Computed values

| Crystal | Symmetry | Case | Theory | Remark | Result | expt. |
|---|---|---|---|---|---|---|
| cubic RbHg₂ | Fd3̄m | - | DFT (r2SCAN) | - | density 8.27 g/cm³; energy above competing phases 54 meV/atom; cohesive energy 0.79 eV/atom; states at Fermi level 0.54 per eV per atom | RbHg2 (KHg2 type, Imma): density = 8.06 g/cm³ |
| cubic perovskite CsCaCl₃ | - | - | r2SCAN+rVV10 | - | lowest optical vibration at Γ 55 cm⁻¹; highest vibration at Γ, with the longitudinal shift 330 cm⁻¹; mean frequency of the polar vibrations 69 cm⁻¹ | - |
| Na2BaUOS4 | Pm | - | DFT (r2SCAN) | without LO-TO splitting | top optical phonon 475 cm⁻¹ | - |
| CdHgS2 | P3m1 | - | DFT-LDA | - | energy of formation -0.48 eV per atom | - |
| trigonal Sr₄Ta₂O₉ | P3̄m1 | - | hybrid DFT (HSE06) | - | theoretical least direct gap 5.03 eV | - |
| orthorhombic BaMnOS | Cmcm | - | r2SCAN+rVV10 | - | largest atomic moment 3.66 μB; magnetisation 0.00 T; lead of parallel spins over the best other order -189.7 meV per magnetic atom | - |
| rock-salt CaS | Fm3̄m | +1.6% biaxial strain in the (001) plane | PBE+D3(BJ) | - | volume 23.0 Å³ per atom | unstrained CaS (Fm-3m): volume = 23.03 Å³/atom (diffraction) |
| CH3\|Ge4\|H with 11.5×10¹² holes per cm² | - | - | DFT (r2SCAN) | - | gate voltage -0.0299 V; capacitance-equivalent thickness 1.74 nm | - |
| Heusler YCu₂In | Fm3̄m | - | DFT (r2SCAN) | - | volume 17.9 Å³ per atom | volume = 17.98 Å³/atom (diffraction) |
| trigonal PtRh | P3̄m1 | - | DFT (PBEsol) | - | resistivity times mean free path, ρλ (in the basal plane) 4.353 10⁻¹⁶ Ω m²; resistivity times mean free path, ρλ (along c) 5.581 10⁻¹⁶ Ω m² | - |
| tetragonal KNaSb₂O₆ | I4̄2m | - | r2SCAN+rVV10 | - | volume 11.9 Å³ per atom | - |
| tetragonal ZnHgSe₂ | P4̄m2 | - | PET-OMAD-S (machine-learned potential) | - | volume 25.4 Å³ per atom | - |
| rhombohedral Bi₂CoMnO₆ | R3 | - | r2SCAN+U | - | net moment 0.60 μB per atom | - |
| wurtzite BP | P6₃mc | at 3 GPa | vdW-DF-cx | - | lowest optical phonon at the zone centre (negative if imaginary) 203.5 cm⁻¹ | - |
| trigonal CeCrOsO₆ | P312 | - | r2SCANh | - | largest atomic moment 2.38 μB; magnetisation 0.00 T; lead of parallel spins over the best other order -31 meV per magnetic atom | - |
| tetragonal BaO2 | I4/mmm | +2.4% biaxial strain in the (001) plane | DFT (PBEsol) | - | lattice constant a 3.864 Å; density 5.644 g/cm³; mean distance to the nearest neighbour 1.850 Å; longest distance from Ba to its first shell of neighbours 2.830 Å; strain normal to the (001) plane -1.164 % | unstrained BaO2 (I4/mmm): a = 3.78 Å (diffraction); unstrained BaO2 (tetragonal, I4/mmm): density = 5.43 g/cm³ |
| alpha-Zr | - | - | DFT (PBEsol) | - | resistivity at 300 K 50.6 μΩ cm | resistivity = 40 μΩ cm (hcp, 293 K) |
| cubic Na₄H₃Cl | Pm3̄m | - | DFT (PBEsol) | - | bulk modulus 24 GPa | - |
| monoclinic MoO₃·H₂O | Cc | - | r2SCAN+D4 | - | energy of formation -1.65 eV per atom | H2MoO4 (P-1): formation enthalpy = -1046 kJ/mol (white form) |
| monoclinic LiTiN₃ | C2/m | - | r2SCAN+D4 | - | density 3.38 g/cm³ | - |
| monoclinic LiWO₃F | C2/m | - | r2SCAN+rVV10 | - | energy of formation -2.56 eV per atom | - |
| C54-TiSi₂ | - | - | DFT (PBEsol) | - | longest distance from Si to its first shell of neighbours 2.767 Å | - |
| orthorhombic LaRuB₂ | Pnma | (111) surface plane | DFT (PBE) | - | work function 3.21 eV | - |
| tetragonal CeThO₄ | I4₁/amd | - | DFT (r2SCAN) | - | volume 14.0 Å³ per atom | - |